crystal	space group	system	theory	result	experiment
orthorhombic P3SSc4	Cmmm	(100) in-plane biaxial strain of +1.6%	r2SCAN+D3(BJ)-ATM	density of states within about 0.2 eV of the Fermi level 0.216 states/eV per atom; energy relative to the unstrained cell 6.446 meV/atom; mean in-plane stress, positive in tension 3.443 GPa	-
Mo6Ta2W	-	(100) film, slab thickness of about 12 Å, indexed in the ordered cell, Mo atoms nearest the surface replaced with Ti	HISS+SOC	density of states within about 0.2 eV of the Fermi level 0.495 states/eV per atom	-
tetragonal Au2Cu3	I4/mmm	-	DFT-PBEsol	density of states within about 0.2 eV of the Fermi level 0.291 states/eV per atom	-
D03 Fe3Ga	-	-	r2SCAN+rVV10	density of states within about 0.2 eV of the Fermi level 0.944 states/eV per atom; mean Fermi velocity 2.925 10⁵ m/s; spin polarisation near the Fermi level -65.18 %; largest spin moment on one atom 2.702 μB	ordered moment 2.5 μB (for Fe)
rhombohedral Hf2Ir3Y2	R-3m	-	DFT (LDA)	density of states within about 0.2 eV of the Fermi level 0.417 states/eV per atom	-
rhombohedral PtTe	R-3m	(0001) in-plane biaxial strain of -1.6%	rVV10	density of states within about 0.2 eV of the Fermi level 0.508 states/eV per atom; mean Fermi velocity 7.360 10⁵ m/s; energy relative to the unstrained cell 5.199 meV/atom; mean in-plane stress, positive in tension -2.123 GPa	-
TaMoN2	P-6m2	-	DFT-r2SCAN	density of states within about 0.2 eV of the Fermi level 0.357 states/eV per atom	-
Y3CuSe6	P-1	+3% uniaxial strain along [001], other dimensions held	DFT (LDA)	density of states within about 0.2 eV of the Fermi level 0.255 states/eV per atom; energy relative to the unstrained cell 5.835 meV/atom; uniaxial stress, positive in tension 2.506 GPa	-